With r²SCAN, we obtain for PtLi6KO6 (space group R-3m) a mean atomic volume of 9.8 Å^3/atom. Calculations on Al3Pt4ScSr2 (space group P-4m2) with r²SCAN (remark: metallic, and in good metals electrons carry most of the heat) yield a B/G of 3.67, a v_l of 3.89 km s⁻¹, a v_t of 1.74 km s⁻¹, an average sound velocity of 1.96 km s⁻¹, a θ_Debye of 213 K and a minimum lattice thermal conductivity of 0.55 W/m-K. With r²SCAN+rVV10, we obtain for Na2Se (111) on a Si2CN4 (100) substrate a W_sep of 0.74 J/m^2, a shortest interatomic distance across the interface of 2.21 Å and an interfacial dipole of -2.45 eV. Calculations on MnZrGe (space group Pnma) with r²SCAN yield a density of electronic states at ε_F of 0.26 per eV per atom. Calculations on Fe6Ge5 (space group C2/m) (at 300 K) with r²SCAN (remark: metallic, and in good metals electrons carry most of the heat; the lattice part leaves out scattering by electrons, so may be too high) yield a lattice component of thermal conductivity (κ_l) of 2.7 W/m-K, a κ_lat without phonon-isotope scattering of 2.7 W/m-K, a lattice thermal conductivity at a crystallite size of 100 nm of 2.3 W/m-K, a phonon thermal diffusivity D_ph of 0.91 mm²/s, a volumetric heat capacity at constant volume of 2.93 MJ/(m³ K) and a heat-capacity-weighted anharmonic phonon linewidth as a percentage of frequency of 2.2. Calculations on ordered Sr0.5Ca0.5Cu2 (space group Immm) with r²SCAN yield a strontium 4d density of states at the Fermi energy per eV per strontium atom of 0.46, a calcium 3d density of states at the Fermi energy per eV per calcium atom of 0.30 and a copper 3d density of states at the Fermi energy per eV per copper atom of 0.062. Calculations on P-3m1 Ag2BaS2(0001) on P63/mmc WSe2(0001) with r²SCAN+rVV10 yield a W_sep of 0.488 J/m^2, a shortest interatomic distance across the interface of 2.90 Å and an interfacial dipole of 0.401 eV. Calculations on Bi4Mn4Ca3Te (space group R-3m) with r²SCAN+rVV10 yield a mean atomic volume of 28.4 Å^3/atom. Calculations on Ca3AlGa2Si2NbO14 (space group C2) (+1% uniaxial strain along [100]) with r²SCAN yield a mean atomic volume of 12.2 Å^3/atom. With PET-OMat-S (machine-learned potential), we obtain for Ga4BAs4Sb (space group R3m) a shear modulus (VRH average) of 34.49 GPa, a VRH-averaged elastic modulus E of 86.99 GPa, an elastic tensor component C11 of 103.6 GPa, an elastic tensor component C12 of 37.02 GPa, an elastic tensor component C13 of 34.24 GPa and an elastic tensor component C33 of 130.4 GPa. Calculations on Mg4P6N12Se (space group I-43m) with r²SCAN yield a closest P–N contact distance of 1.63 Å, a closest Mg–N contact distance of 2.06 Å and a closest Mg–Se contact distance of 2.55 Å. Calculations on BaO (100) on an AlSb (100) substrate with r²SCAN+rVV10 yield a W_sep of 1.20 J/m^2, a shortest interatomic distance across the interface of 1.76 Å and an interfacial dipole of -3.51 eV. With r²SCAN, we obtain for MnTi (space group Pm-3m) (remark: the magnetic order is undecided) a maximum local magnetic moment of 2.53 Bohr magnetons, a μ_0M_s of 0.40 T, an absolute DOS spin polarization at E_F of 76 % and a ferromagnetic stabilization energy relative to the lowest competing magnetic order of 1 meV per magnetic atom. With r²SCAN, we obtain for NbCa2N3 (space group Cmc21) a phonon cutoff frequency of 822 1/cm, a zone-center wavenumber ν_LO of the highest longitudinal mode of 817 1/cm, a centroid of the phonon DOS of 359 1/cm, a first-moment Debye temperature of 689 K, a maximum phonon gap of 26 1/cm and a ZPE of 66.8 meV/atom. Calculations on MgMn2C (space group P63/mmc) with r²SCAN yield an interband imaginary permittivity ε″ at 3 eV of 10 and an interband imaginary permittivity ε″ at 5 eV of 9.4. With r²SCAN + SOC, we obtain for C18H15ClN2O2 (space group P-1) a valence-band spin splitting of 0.00 meV, a valence-band spin-splitting strength α_v of 0.00 eV Å, an energy separation of the spin-split conduction bands of 0.00 meV and a k-linear conduction-band spin-splitting coefficient of 0.00 eV Å. With r²SCAN+rVV10, we obtain for Pb2HF10P (space group P-1) an electron effective mass of 1.30 m₀. With r²SCAN+U, we obtain for Fe2ZnK3F9 (space group C2) a magnetic moment of 0.00 μB per atom. Calculations on AlPdHf (space group Pnma) with r²SCAN yield a plasma frequency ω_p of 3.58 eV, an rms Fermi velocity ⟨v_F²⟩^(1/2) of 3.88 ×10⁵ m/s, a resistivity–mean free path product (ρλ) of 15.7 ×10⁻¹⁶ Ω m², a minimum plasma energy ħω_p of 2.81 eV, a max. plasma freq. of 4.63 eV and a ρλ product along the best axis of 9.50 ×10⁻¹⁶ Ω m². With PBEsol+DMFT, we obtain for NbMnSb (space group P4/nmm) a max. long-lived d moment (PM state) of 0.505 Bohr magnetons, a highest instantaneous on-site magnetic moment of the d electrons of 2.039 Bohr magnetons and a quasiparticle mass enhancement factor m*/m_b of 1.427. With r²SCAN+rVV10 with HSE06 band edges, we obtain for Cu on Zn's site in ZnTe (space group P63mc) (site 2b at 1/3 2/3 0.12, in the growth that favours it most) (remark: further charges may be stable) a defect formation energy of the +1 charge state for E_F at the valence band edge of 0.77 eV, a defect formation energy of the 0 charge state for E_F at the valence band edge of 0.35 eV and a defect formation energy of the -1 charge state for E_F at the valence band edge of 0.89 eV. With GGA-PBEsol, we obtain for BaCaPb (space group Pnma) (-1.5% biaxial strain in the (100) plane, other dimensions held) an energy relative to the unstrained structure of 4.101 meV/atom and a direction-averaged in-plane stress σ_ip (positive for tension) of -1.094 GPa. With PBEsol+DMFT at 600 K with a fixed double counting, we obtain for Fe11MnB6 (space group Fmm2) (double counting: fixed, bands: pbesol, kelvin: 600) a proportion of states on the magnetic ions at the poorer edge of the DMFT band gap, defined as 0 if the gap is absent or set by a broad band of 0.00 %. Calculations on ZrIr (space group Cmcm) with r²SCAN yield an optical reflectivity R at 450 nm of 51 %, an optical reflectivity R at 550 nm of 56 %, an optical reflectivity R at 633 nm of 54 % and an optical reflectivity R at 650 nm of 55 %. With GGA-PBEsol, we obtain for BiAl4InSb4 (space group Cm) an electron effective mass of 0.05 m₀. With r²SCAN+rVV10 shifted to the HSE06 gap, we obtain for Ba8AsP3Cl4 (space group R-3m) a long-wavelength index of refraction of 2.33, an ε_∞ of 5.44, a n at 589 nm of 2.67, a long-wavelength birefringence of 0.016, a refractive-index anisotropy at 589 nm of 0.003 and a lowest photon energy with direct absorption coefficient α_dir ≥ 1 μm⁻¹ of 1.79 eV. Calculations on FeB (space group Cmcm) (+1% uniaxial strain along [010]) with TPSS yield a magnetic moment of 0.74 μB per atom. When unstrained FeB (beta-FeB type, Pnma) is measured, the saturation moment per atom is 0.55 μB (4 K, magnetometry). Calculations on NpCuNaBr6 (space group P-31c) with r²SCAN+U+rVV10 yield a closest Cu–Br contact distance of 2.68 Å, a closest Np–Br contact distance of 2.77 Å and a closest Na–Br contact distance of 2.92 Å. With r²SCAN, we obtain for CuPdIrLa2 (space group P4/nmm) a number of 4d electrons per palladium atom in filled states of 9.3, a band center ε_4d − E_F of occupied Pd states of -3.09 eV, a number of 3d electrons per copper atom in filled states of 9.8 and a band center ε_3d − E_F of occupied Cu states of -2.59 eV. Calculations on B1 ScS with r²SCAN yield a temperature coefficient of resistivity at 300 K of 0.36 % per K, a resistivity ρ at T = 77 K of 5.6 uOhm cm, a 300 K resistivity of a 8 nm line along the most conductive of the three axes of 39 uOhm cm, a current-weighted average electron MFP ⟨ℓ⟩ at 300 K of 2.7 nm, a Drude momentum relaxation time at 300 K of 3.3 fs and an electronic thermal conductivity from the Wiedemann–Franz law at 300 K of 22 W/m-K. Calculations on Pd2NiTi (space group P4/mmm) with r²SCAN yield a mean atomic volume of 13.7 Å^3/atom. Calculations on a MgPd contact to β-Ga2O3 (001) with r²SCAN with HSE06 band edges (remark: this method failed its lab check) yield a φ_Bn of 0.07 eV and a φ_Bp of 4.11 eV.